First-principles data

In experiments on CsH (Fm-3m), the volume is 32.40 Å³/atom (diffraction). r2SCAN+rVV10 predicts that rock-salt caesium hydride has an atomic volume of 31 Å³/atom.